Simulation summary

Crystal	Space group	System	Theory	Result	measured
SiOs	Pm-3m	-	DFT-r2SCAN	electron-phonon interaction constant lambda 0.172; electron mean free path λ (300 K) 39.76 nm	-
monoclinic CoB2O4	Pc	-	r²SCAN+U	calculated direct band gap 3.88 eV	-
triclinic AuCs2P7	P1	-	r²SCAN+rVV10	crystal density 3.49 g/cm3; cohesive energy of the solid 3.36 eV per atom	-
orthorhombic AlV2	Immm	-	DFT-r2SCAN	crystal density 4.96 g/cm3; signed distance to the hull of all other phases (positive above) 29 meV per atom; cohesive energy of the solid 4.57 eV per atom; DOS at EF 0.71 per eV per atom	-
3R-InSe	-	2D form, 1-layer	MACE-MPA-0+D3(BJ) (machine-learned potential)	energy of cleavage 0.28 J/m2	-
tetragonal HgMgS2	P-4m2	+2% (001) biaxial strain, out-of-plane dimension fixed	DFT-HSE06	calculated minimum direct energy gap 1.987 eV	-
orthorhombic ScSBr	Pmmn	-	G0W0 with the Bethe-Salpeter equation (from r²SCAN)	calculated G0W0+BSE optical gap 3.50 eV; lowest direct exciton energy (G0W0+BSE) 3.53 eV; calculated electron–hole binding energy counted in the optical gap E_opt 0.40 eV	-
CaLa3Ni4O12	Im-3	double counting: following, kelvin: 600	PBEsol+DMFT at 600 K, paramagnetic	energy gap from paramagnetic DMFT 0.0 eV; DMFT mass renormalization 2.0; γ per formula unit (DMFT) 31.1 mJ/(mol K²); largest long-lived local moment of the paramagnet along a single axis from dynamical mean-field theory 0.4 μ_B; highest DMFT-calculated instantaneous local moment along the quantization axis 1.28 μ_B	-
rhombohedral GaZn2SbO6	R3	-	DFT-HSE06	net magnetic moment μ 0.00 Bohr magnetons per atom	-
orthorhombic Mn2Sc	Cmcm	-	DFT-r2SCAN	net magnetic moment μ 0.02 Bohr magnetons per atom	-
orthorhombic Ti2Ca3O7	Cmc2_1	-	DD-r²SCANH	calculated electronic band gap 4.70 eV	band gap 3.94 eV (single crystal, 300 K, optical absorption)
tetragonal Sn2Cs3I2Br5	I4/mmm	-	DFT-HSE06	calculated direct band gap 1.31 eV	-
Mg3ZnAl3Si2	P-62m	-	DFT-r2SCAN	crystal density 2.92 g/cm3; signed distance to the hull of all other phases (positive above) 41 meV per atom; cohesive energy of the solid 3.04 eV per atom; DOS at EF 0.22 per eV per atom	-
ScAlN2	P63mc	-	DFT-HSE06	average volume per atom 11.3 Å3/atom	-
cubic CaCl2	Fm-3m	-	revPBE+D3	calculated electronic band gap 5.29 eV	CaCl2 (Pnnm): band gap 10.5 eV (single crystal, XPS and quantum yield)
monoclinic MgNa2SiS4	Pc	-	G0W0 with the Bethe-Salpeter equation (from r²SCAN)	lowest direct exciton energy (G0W0+BSE) 4.94 eV; calculated electron–hole binding energy counted in the optical gap E_opt 0.81 eV	-
rock-salt SrS	Fm-3m	-	DFT-PBE	direction-averaged hole mass mh (harmonic mean) 0.521 m0	-
hexagonal PbCuLa	P6_3mc	-	DFT-r2SCAN	net magnetic moment μ 0.00 Bohr magnetons per atom	-
orthorhombic Mo3Fe2O12	Imm2	-	r²SCAN+U	average volume per atom 15.3 Å3/atom	-
zincblende CdTe	F-43m	biaxially strained by +0.75% in the (111) plane	DFT (LDA)	strain energy 0.776 meV per atom; average in-plane normal stress (+ tensile, − compressive) 0.585 GPa	-
K2Al2Sb2O7	P-3m1	-	r²SCAN+rVV10	crystal density 3.71 g/cm3; signed distance to the hull of all other phases (positive above) -28 meV per atom; cohesive energy of the solid 5.05 eV per atom	-
monoclinic NbI3	C2/m	-	r²SCAN+rVV10	crystal density 5.40 g/cm3; signed distance to the hull of all other phases (positive above) 40 meV per atom; cohesive energy of the solid 3.37 eV per atom	-
monoclinic BeCaB2O5	C2	-	r²SCAN+rVV10	net magnetic moment μ 0.00 Bohr magnetons per atom	-
perovskite ZrBaS3	-	-	r²SCAN+rVV10	formation energy from the elements -2.16 eV per atom	-